Simulation summary

## RbLiSbCl6 (P312)
hybrid DFT (HSE06) results
calculated E_g (direct): 1.01 eV
calculated E_gap with SO coupling: 0.89 eV

## LiMgCoO3 (C2/m)
hybrid DFT (HSE06) results
calculated E_g (direct): 4.41 eV

## NpO2(IO3)2 (P21/c)
hybrid DFT (HSE06) results
calculated E_g (direct): 3.45 eV

## Sr4AgF10 (R-3m)
hybrid DFT (HSE06) results
calculated E_g (direct): 1.94 eV

## C4HN5 (P21/c)
hybrid DFT (HSE06) results
calculated E_g (direct): 5.10 eV
calculated E_gap with SO coupling: 5.10 eV

## Ga3AlO6 (R-3)
r²SCANh results
calculated E_g (direct): 5.39 eV
crystal density: 5.95 g/cm³
E_hull (compound itself excluded from the hull): 22 meV atom⁻¹
lab value: Al0.5Ga1.5O3 (alloy, monoclinic beta, C2/m): band gap = 5.15 eV (film, XPS energy loss onset)

## Cs2Sb3O(PO4)3 (P-1)
hybrid DFT (HSE06) results
calculated E_g (direct): 5.19 eV
calculated E_gap with SO coupling: 5.10 eV
calculated E_g^dir (with SOC): 5.16 eV

## KFeS2 (P21/c)
hybrid DFT (HSE06) results
calculated E_g (direct): 2.51 eV

## Zn2SnAs2I2 (P-4m2)
hybrid DFT (HSE06) results
calculated E_g (direct): 1.70 eV

## PdUSe3 (Pnma)
hybrid DFT (HSE06) results
calculated E_g (direct): 0.93 eV

## BiBO3 (P2/c)
hybrid DFT (HSE06) results
calculated E_g (direct): 4.02 eV
calculated E_gap with SO coupling: 3.22 eV
calculated E_g^dir (with SOC): 3.35 eV

## Rb2OsCl5F (I4mm)
hybrid DFT (HSE06) results
calculated E_g (direct): 1.88 eV

## Cu2CoSiO5 (C2/m)
hybrid DFT (HSE06) results
calculated E_g (direct): 3.48 eV

## Ga4GeSiTe4 (P3m1)
hybrid DFT (HSE06) results
calculated E_g (direct): 1.17 eV
calculated E_gap with SO coupling: 0.86 eV

## MgHg2CdSe4 (I-42m)
GW (G0W0@r²SCAN) results
calculated E_g (direct): 1.31 eV
QP renormalization factor Z_VBM: 0.75
Z factor at the conduction band edge: 0.78
calculated E_gap with SO coupling: 1.21 eV
calculated E_g^dir (with SOC): 1.21 eV

## Rb2TlYCl6 (P21/c)
hybrid DFT (HSE06) results
calculated E_g (direct): 5.30 eV
calculated E_gap with SO coupling: 4.91 eV
calculated E_g^dir (with SOC): 4.93 eV

## C6Cl10 (P21/c)
r²SCAN+rVV10 results
calculated E_g (direct): 3.22 eV

## K2Sc2TeS6 (C2/m)
hybrid DFT (HSE06) results
calculated E_g (direct): 2.96 eV
calculated E_gap with SO coupling: 2.74 eV
calculated E_g^dir (with SOC): 2.74 eV

## SrFeIO6 (P312)
hybrid DFT (HSE06) results
calculated E_g (direct): 3.46 eV
calculated E_gap with SO coupling: 3.41 eV

## La4MgTi3O12 (P-1)
hybrid DFT (HSE06) results
calculated E_g (direct): 1.60 eV

## Be2PH (Pm)
hybrid DFT (HSE06) results
calculated E_g (direct): 3.09 eV
calculated E_gap with SO coupling: 3.05 eV

## ZnBeS2 (P-4m2)
DFT (r2SCAN) results
calculated E_g (direct): 3.64 eV

## Ag2HgSF2 (Cmcm)
hybrid DFT (HSE06) results
calculated E_g (direct): 2.51 eV
calculated E_gap with SO coupling: 2.18 eV
calculated E_g^dir (with SOC): 2.51 eV

## K2Mg2O3 (P21/c)
hybrid DFT (HSE06) results
calculated E_g (direct): 4.63 eV